Calculated properties

r2SCAN+rVV10 shifted to the HSE06 gap run on PdBa₂Br₆ (space group P2₁/c, #14) finished: static refractive index n(0) = 2.01, ε_inf = 4.05, real part of the complex refractive index at 589 nm = 2.16, optical anisotropy Δn in the long-wavelength limit = 0.174, birefringence (λ = 589 nm) = 0.290, photon energy at which the direct absorption coefficient reaches 1 μm⁻¹ = 2.36 eV
HSE06 run on CeBrCl3 (space group C2/m) finished: calculated minimum vertical gap between the valence and conduction bands = 1.79 eV, calculated E_g^SOC = 1.58 eV, calculated direct band gap with SOC = 1.60 eV
r2SCAN+U run on Sr2NiRhO5 (space group Cc) finished: first-neighbor distance r(Ni–O) = 1.87 Å, first-neighbor distance r(Rh–O) = 2.00 Å, first-neighbor distance r(Sr–O) = 2.43 Å
r2SCAN+rVV10 run on Bi2OS2 (space group Ibam) finished: effective mass of electrons = 0.36 mₑ
HSE06 run on zinc telluride (space group F4̄3m, #216), Cl substituting for Te (Cl(Te)) (remark: the host may rearrange around Cl_Te(-1)) finished: (1-/1+) transition level above the valence band = 1.80 eV, (1-/1+) transition level below the conduction band = 0.44 eV
r2SCAN with spin–orbit coupling run on La₂GeMoO₈ (space group I4̄, #82) finished: magnitude of the valence-band spin splitting = 6 meV, conduction band spin-splitting energy = 0.00 meV
r2SCANh run on sphalerite zinc monoselenide finished: calculated minimum vertical gap between the valence and conduction bands = 2.47 eV; vs observed: band gap 2.82 eV
r²SCAN run on magnesium chromate(VI) (space group Cmcm, #63) (remark: without LO-TO splitting) finished: maximum zone-center phonon frequency (no LO-TO splitting) = 1015 1/cm
r²SCAN run on Zn₃Hf₂ (space group Cmcm, #63) finished: small-sphere absorption in water over the 400–700 nm range = 19 μm²/μm³, small-sphere absorption in water over the 700–1350 nm range = 7.3 μm²/μm³
r²SCAN run on Bi₄PtRh₂ (space group Fdd2, #43) finished: density of electronic states at ε_F = 0.67 per eV per atom
r²SCAN run on RbSrInO3 (space group Cmcm) finished: formation enthalpy = -2.12 eV atom⁻¹
HSE06 run on InPSb (Sb fraction 0.511) (space group F4̄3m, #216), disordered solid solution finished: calculated E_g^SOC = 0.44 eV, calculated band gap bowing parameter = 1.22 eV
r2SCAN+rVV10 run on HgGdCsS₃ (space group Cmcm, #63) finished: ΔE to next VB (same spin) = 0.01 eV
r2SCAN with HSE06 band edges run on calcium titanate-type magnesium aluminium oxide, N substituting for O (N(O)), 4a site at (0, 0, 0) (remark: further charges may be stable) finished: no-phonon line energy for electron trapping by the defect in charge state 0 = 4.69 eV, reorganisation energy λ for electron capture by a centre of charge 0 = 1.65 eV, avg. phonon energy (e⁻ capture at q = 0) = 79 meV, lower bound to the Huang-Rhys S factor for electron capture at a centre in charge state 0 = 20.8, photoluminescence peak energy for radiative recombination of a conduction-band electron with the defect in charge state 0 = 3.03 eV
r2SCAN with independent particles and HSE06's gap, where absorption reaches 1 per μm run on Bi₃AsTe₆ (space group R3m, #160) (remark: by direct transitions alone, 0.18 eV above the indirect gap) finished: absorption onset (α = 1 μm⁻¹) = 0.96 eV
r2SCAN with spin–orbit coupling run on PaBiNa₂O₆ (space group R3, #146) finished: magnitude of the valence-band spin splitting = 13 meV, spin-splitting coefficient α_VB = 0.17 eV Å, conduction band spin-splitting energy = 4 meV, coefficient α of the linear-in-k spin splitting in the conduction band = 0.09 eV Å
PBEsol run on BeCd₂SSe₂ (space group P3m1, #156) finished: C13 = 43.37 GPa, C33 = 123.8 GPa, C44 = 16.13 GPa, Poisson's ratio (Voigt–Reuss–Hill average) = 0.352, polycrystalline longitudinal elastic wave velocity v_l = 4.107 km/s, polycrystalline shear wave velocity = 1.964 km/s
HSE06 run on ordered Rb₀.₅K₁.₅S (space group P4̄m2, #115) finished: calculated minimum vertical gap between the valence and conduction bands = 3.24 eV, calculated E_g^SOC = 3.16 eV
r2SCAN+U and HSE06 run on MgMnVF6 (space group P42nm) finished: single-crystal elastic constant C11 = 122 GPa, single-crystal elastic constant C12 = 97.3 GPa, single-crystal elastic constant C13 = 77.2 GPa, single-crystal elastic constant C33 = 180 GPa, single-crystal elastic constant C44 = 34.2 GPa, single-crystal elastic constant C66 = 89.1 GPa
r2SCAN+rVV10 shifted to the HSE06 gap run on NpNd₃Tl₃S₈ (space group R3̄m, #166) finished: n_o(589 nm) = 2.65, n_c(589 nm) = 2.59
r2SCAN+rVV10 run on CaSHBr (space group P6₃mc, #186) finished: in-plane (ab) hole effective mass = 2.1 mₑ, hole effective mass along [001] = 4.2 mₑ
r2SCAN+rVV10 with HSE06 band edges run on Cmcm KCuO2(110) on R3m MoS2(0001) finished: barrier height for holes going from KCuO₂ to MoS₂ = -0.415 eV, barrier height for electrons going from MoS₂ to KCuO₂ = 1.12 eV
r2SCAN+rVV10 run on GaAg₂GeTe₄ (space group I4̄, #82) finished: G-modulus = 7.3 GPa, E = 20.7 GPa, ν = 0.42, ρ_calc = 5.77 g/cc, inverse volume compressibility = 45.4 GPa, universal anisotropy index A^U = 0.44
r²SCAN run on Al₄CON₂ (space group I4̄2m, #121) finished: electron–LO-phonon coupling constant α_e = 0.811, polaron binding energy for electrons = 82 meV, electron polaron effective mass = 0.48 mₑ, α_h = 1.38, binding energy E_pol of a hole polaron = 141 meV, m* (hole polaron) = 1.4 mₑ